First-principles data

According to r2SCAN meta-GGA, Cs$_{2}$AgCrCl$_{6}$ [R$\bar{3}$m, #166] has a largest local moment of 2.77 μ_B, a J$_{s}$ of 0.00 T and a FM stabilisation energy against the most favourable competing order of -1 meV per magnetic atom.
At the HSE06 hybrid DFT level, LiHgSeBr [Pmm2, #25] shows a V/N of 28 Å3/atom.
According to r2SCAN meta-GGA, palmierite-type Ba$_{3}$Nb$_{2}$O$_{8}$ has a theoretical density of 5.32 g/cm³, a ΔE vs. competing phases of 24 meV/atom and a cohesive energy per atom of 6.37 eV/atom.
At the r2SCAN meta-GGA level, OsPTe [P2$_{1}$/c, #14] shows a net magnetization of 0.0 μB per atom.
At the PET-OMAD, quasi-harmonic to first order, on a structure that the potential relaxed and DFT didn't level, BaRh2Si2 [I4/mmm] shows a MLIP-predicted CLTE at room temperature, averaged over the three axes of 15.0 ppm/°C, a MLIP-predicted mean CLTE, 300 K to 1000 K of 15.6 ppm/°C, a mean Grüneisen constant at room temperature using a machine-learned force field of 1.54, an α$_{V}$ K$_{T}$ (300 K, ML potential) of 2.90 MPa/K, an axial thermal expansivity along a at room temperature using a machine-learned force field of 14.1 ppm/°C and an α$_{b}$ (300 K, MLIP) of 14.1 ppm/°C.
According to GGA-PBEsol, Ga$_{2}$ScN$_{3}$ [I$\bar{4}$m2, #119] has a c$_{13}$ of 138.6 GPa, a c$_{33}$ of 232.2 GPa, a c$_{44}$ of 71.12 GPa, a polycrystalline Poisson's ratio ν (Hill average) of 0.335, a longitudinal wave speed c$_{L}$ in a polycrystal of 7.060 km/s and a transverse wave speed c$_{T}$ in a polycrystalline solid of 3.521 km/s.
At the GGA-PBE level, CaPd2Tl [P63/mmc] shows a theoretical density of 8.91 g/cm³, a ΔE vs. competing phases of 48 meV/atom, a cohesive energy per atom of 3.31 eV/atom and a N(E$_{F}$) of 0.46 per eV per atom.
At the GGA-PBEsol level, AuAgSc$_{2}$ [Fm$\bar{3}$m, #225] shows an electronic DOS in a window of about ±0.2 eV centered on the Fermi energy of 0.788 states/eV per atom and an average v$_{F}$ of 4.170 10⁵ m/s.
According to HSE06 hybrid DFT, Sr$_{2}$PbTiO$_{6}$ [P4mm, #99] has a theoretical minimum vertical band gap of 2.768 eV.
At the r2SCAN meta-GGA level, AlB2-type MgB2 [P6/mmm] (-0.5% uniaxial strain along [11-20]) shows a V/N of 10 Å3/atom. In experiments on unstrained MgB2 (P6/mmm), the volume is 9.68 Å³/atom (diffraction).
At the r2SCAN meta-GGA level, HfNi$_{4}$Cu [F$\bar{4}$3m, #216] shows a net magnetization of 0.0 μB per atom.
According to HSE06 hybrid DFT, BiPdO2I [Cmcm] has a theoretical minimum direct band gap of 1.94 eV, a theoretical density of 7.66 g/cm³ and a ΔE vs. competing phases of 150 meV/atom.
According to vdW-DF-cx, Pb$_{4}$Bi$_{2}$Se [R$\bar{3}$m, #166] has a theoretical density of 9.76 g/cm³, a ΔE vs. competing phases of 86 meV/atom and a N(E$_{F}$) of 0.11 per eV per atom.
At the r2SCAN+rVV10 level, Hg2Zn2(SO4)3 [Cc] shows an E$_{f}$ of -1.4 eV/atom.
According to r2SCAN+rVV10, Ba$_{2}$NF [R$\bar{3}$m, #166] has a theoretical minimum direct band gap of 1.10 eV.
According to r2SCAN+rVV10, from the Fermi surface, LaPdH$_{4}$ [P$\bar{6}$, #174] has an average plasma frequency ω$_{p}$ of 3.33 eV.